Simulation summary

Task: estimate the HSE result for K2SnCd2Te4 (C2/m) (remark: doubtful).
Answer: mean electron effective mass 0.29 electron masses

Q: What does r²SCAN give for CaGaAl (Pnma, No. 62)?
A: The permittivity at 633 nm (ε1) is 10 and the permittivity at 633 nm (ε2) is 26.

Task: estimate the r2SCAN+rVV10 result for C12H8CdN2O3S2 (P-1, No. 2).
Answer: volume 10.6 Å³ per atom

Q: What does r2SCAN+rVV10 give for CsKSnF4 (I4mm, No. 107)?
A: The formation energy is -2.75 eV per atom.

Task: estimate the r2SCAN with spin–orbit coupling result for electrons in the conduction band of Mg7SiN6 (Ibam, No. 72).
Answer: highest power factor over relaxation time (300 K) 2.1 ×10¹⁰ W/(m K² s), highest power factor over relaxation time (600 K) 5.8 ×10¹⁰ W/(m K² s) and highest power factor over relaxation time (900 K) 10 ×10¹⁰ W/(m K² s)

Task: estimate the r²SCAN result for Rh2VIn (I4/mmm, No. 139).
Answer: field gradient Vzz (Rh) 3.26 ×10²¹ V/m², field gradient's asymmetry (Rh) 0.14, field gradient Vzz (V) 5.43 ×10²¹ V/m², field gradient's asymmetry (V) 0.01, quadrupole coupling size (V) 6.83 MHz and highest NQR line (V) 1.46 MHz

Task: estimate the GGA-PBEsol result for In2ScAl2N5 (R3m, No. 160).
Answer: elastic constant C13 91.91 GPa, elastic constant C33 312.6 GPa, elastic constant C44 44.47 GPa, Poisson's ratio (Hill average) 0.328, longitudinal speed of sound in a polycrystal 6.908 km/s and transverse speed of sound in a polycrystal 3.499 km/s

Q: What does r2SCAN+U give for W2O5 (P2/m, No. 10) (remark: One compound that might be among its lowest competing phases, W8O21 (from the Materials Project, space group Pbam, with 116 atoms in its primitive cell), went uncalculated, so the energy above the hull may be too low)?
A: The energy above hull is 46 meV/atom.